Simulation summary

| Compound | Symmetry | System | Method | Remark | Result | measured |
|---|---|---|---|---|---|---|
| Ni₅Pt₄(100) surface | I4/mmm, No. 139 | 3.9 Å slab | HSE06 hybrid DFT | doubtful: it includes the strain energy of another functional's geometry | γ_surf 1.80 J/m2 | - |
| U2N2Se | P-3m1 | (01-11) surface, ending in N over U | r2SCAN meta-GGA | - | mean in-plane tensile surface stress 1.4 N/m | - |
| Na3CuO2 | Ibam | - | r²SCAN shifted to the HSE06 gap | - | refractive index at 589 nm for light polarized along a 1.89; refractive index nb at 589 nm 1.89; n (E ∥ c, λ = 589 nm) 1.94 | - |
| A15 Cr₃Rh | Pm-3n, No. 223 | +1% isotropic strain within the (001) plane | r²SCAN+SOC | - | electronic DOS in a window of about ±0.2 eV centered on the Fermi energy 1.520 states/eV per atom; strain-induced change in total energy 3.895 meV per atom; avg. in-plane stress (+ = tension) 4.999 GPa | - |
| BaPd₂Y | P4/mmm, No. 123 | - | r2SCAN meta-GGA | - | bulk elastic modulus 57 GPa | - |
| HfMnO₄ | P2/c, No. 13 | evaluated at temperature T = 600 K | r²SCAN+U | - | single-grain lattice thermal conductivity κl (a axis, 100 nm grain) 2.5 W/mK; κL along b in a single 100 nm grain 1.6 W/mK; lattice thermal conductivity along the c axis within a single 100 nm grain 2.5 W/mK | - |
| α-PbSnF4 | P4/nmm | - | HSE06 hybrid DFT | - | calculated minimum vertical gap between the valence and conduction bands 4.38 eV | PbSnF4 (fluorite, Fm-3m): band gap 3.5 eV (quenched to room temperature) |
| Ag₄AlCa₅ | P4/mmm, No. 123 | - | r2SCAN meta-GGA | - | Bader volume averaged over Ca sites 15.1 Å³; Bader volume averaged over Ag sites 34.8 Å³; Bader volume averaged over Al sites 36.8 Å³ | - |
| manganese mononitride | I4/mmm, No. 139 | +1% isotropic strain within the (001) plane | DFT (PBEsol) | - | lattice constant a 2.933 Å; c 4.024 Å; density ρ 6.616 g/cm3; mean nearest-neighbour distance 2.012 Å; shortest N–neighbor distance in the first coordination shell 2.012 Å; longest N–neighbour distance in the first coordination sphere 2.074 Å | unstrained MnN (I4/mmm): a = 2.994, c = 4.175 Å (synchrotron powder X-ray diffraction) |
| vertical phosphorene/GaSe heterostructure of monolayers | - | - | r²SCAN+rVV10 | - | Eb 15.67 meV/Å²; interfacial distance 3.536 Å; interface dipole 0.105 eV | - |
| CaMgO₂ | R-3m, No. 166 | - | DFT (PBEsol) | - | volume 11.4 Å³/atom | - |
| Si₄Ti₃W | Pmm2, No. 25 | - | DFT (PBEsol) | - | ΔHf -0.47 eV atom⁻¹ | - |